First-principles data

r2SCAN+rVV10 run on ZnCu2S2 (space group I-42d) finished: magnetic moment = 0.00 μB/atom
DFT-r2SCAN run on Zn3LiBO5 (space group P1) finished: density = 4.97 g/cm³, cohesive energy = 4.59 eV/atom
r2SCAN, from the optical spectrum run on PtMoMg (space group F-43m) finished: plasma energy of the free electrons = 3.56 eV
DFT-r2SCAN run on Pt2Mg5Gd (space group Immm) finished: formation energy = -0.63 eV/atom
r2SCAN+rVV10 run on CsRb2OBr (space group P4/mmm) finished: density = 3.93 g/cm³, energy above competing phases = 45 meV/atom, cohesive energy = 2.82 eV/atom
DFT-PBE run on Pt3Cs2Te2Se2 (space group Fmm2) finished: volume = 34.0 Å³/atom
DFT-PBEsol run on Ti6AuIn (space group Pm-3) finished: magnetic moment = 0.00 μB/atom
DFT-r2SCAN run on MnCaSi (space group Pnma) finished: density = 3.35 g/cm³, energy above competing phases = 47 meV/atom, cohesive energy = 3.80 eV/atom
DFT-HSE06 run on Pd3MnO4 (space group Cmmm) finished: formation energy = -0.87 eV/atom
DFT-r2SCAN run on CsLiGe2 (space group Fd-3m) finished: formation energy = -0.32 eV/atom
PBEsol on HSE06 bands + SOC run on AlGaN2 (space group R-3m), (11-20) in-plane biaxial strain of +1% finished: electron mobility at 300 K (mean over directions) = 514.9 cm²/(V s), electron mobility at 300 K (in the strained plane, on average) = 539.0 cm²/(V s), electron mobility at 300 K (normal to the strained plane) = 466.7 cm²/(V s) [experiment: Al0.5Ga0.5N (alloy, P63mc): electron mobility 74 cm²/(V s) (film, 4.4e+18 carriers per cm³, n-type, Si-In co-doped)]
DFT-HSE06 run on CaNa2O2 (space group P-3m1) finished: calculated least direct gap = 4.36 eV
DFT-PBEsol run on CuLi2P (space group Fm-3m) (remark: doubtful: the cell is unstable against strain in DFT) finished: elastic constant C11 = 34.52 GPa, elastic constant C12 = 80.58 GPa, elastic constant C44 = 80.00 GPa
r2SCAN+rVV10 run on Cd2CsSe3 (space group P2_1) finished: density = 5.10 g/cm³, energy above competing phases = 50 meV/atom, cohesive energy = 2.79 eV/atom
r2SCANh run on Al2CuAgS4 (space group I-4) finished: magnetic moment = 0.00 μB/atom
PET-OMAD-S (machine-learned potential) run on CsCl-type HgLu finished: volume = 23.1 Å³/atom [experiment: volume 23.46 Å³/atom (diffraction)]
DFT-HSE06 run on LiBF4 (space group C2221) finished: calculated band gap = 10.71 eV
PBEsol with the coupling to phonons run on Pd2RaP (space group P4/nmm) finished: Sommerfeld coefficient γ = 4.41 mJ/(mol K²)
DFT-PBEsol run on TiGeO4 (space group Cmmm), on the lattice of SnGeO4 finished: mean distance to the nearest neighbour = 1.970 Å, mean distance from the Ti site to its 6 nearest neighbours = 2.001 Å
DFT-PBEsol run on PbPd (space group P6_3/mmc), wavelength: 633, thickness: 10 finished: least plasma energy over polarisations = 5.38 eV, reflectance at 633 nm = 75 %, plasmonic quality −ε1/ε2 at 633 nm = 1.42, lightness L* = 86, redness a* = 1, yellowness b* = 11
r2SCAN+U run on Co2Sr3O5Cl2 (space group Ccce) finished: volume = 15.5 Å³/atom [experiment: Co2Sr3O5Cl2 (I4/mmm): volume 15.06 Å³/atom (diffraction)]
HSE06+D3 run on O'3-NaNiO2 (space group C2/m) finished: calculated least direct gap = 2.51 eV, density = 5.01 g/cm³ [experiment: density 4.72 g/cm³ (monoclinic low-temperature form)]
DFT (LDA) run on beta-cristobalite SiO2 (space group I-42d) finished: volume = 14.7 Å³/atom [experiment: SiO2 (P3121): volume 12.58 Å³/atom (diffraction)]
DFT-PBEsol run on HfTaC2 (space group P4/mmm) finished: resistivity times mean free path, ρλ (mean over directions) = 9.770 10⁻¹⁶ Ω m², resistivity times mean free path, ρλ (in the basal plane) = 10.19 10⁻¹⁶ Ω m², resistivity times mean free path, ρλ (along c) = 9.021 10⁻¹⁶ Ω m², Poisson's ratio (Hill average) = 0.208, longitudinal speed of sound in a polycrystal = 6.496 km/s, transverse speed of sound in a polycrystal = 3.945 km/s
DFT-r2SCAN run on GdOCl (space group P-6m2) finished: largest atomic moment = 6.81 μB, magnetisation = 0.00 T, lead of parallel spins over the best other order = -1 meV per magnetic atom
DFT-HSE06 run on MgKP (space group P4/nmm), neutral magnesium vacancy defect, 24-atom host supercell (remark: doubtful: the moment doesn't fit the electron count, so bands are partly filled on this k-mesh) finished: calculated widest gap near the Fermi level = 1.557 eV, calculated gap between filled and empty levels = 0.000 eV, net spin moment of the cell = 1.751 μB, largest spin moment on one atom = 0.259 μB
VASP (mBJ) run on InP film of thickness 1.06 µm and doping density 3 × 10^16 cm^-3 finished: breakdown voltage = 47.6 V, log10 of the tunnelling current at breakdown = -13.3 A/cm², field at which holes ionise 10⁴ times per cm = 0.437 MV/cm
DFT-r2SCAN run on ZrThBa2O6 (space group P4/mbm) finished: calculated band gap = 3.04 eV
r2SCAN+U run on MoFe2Li2O5 (space group C2/m) finished: magnetisation = 1.09 T, lead of parallel spins over the best other order = -103 meV per magnetic atom
DFT-r2SCAN run on Be8Ni2LiB (space group R3m) finished: bulk modulus = 141 GPa
DFT-PBE run on CdPb3Se2S2 (space group R-3m), 4/4 superlattice finished: formation energy = -0.56 eV/atom
r2SCAN+D3(BJ) run on MoWTe4 (space group Cm), sheet, 4L finished: cleavage energy = 0.44 J/m2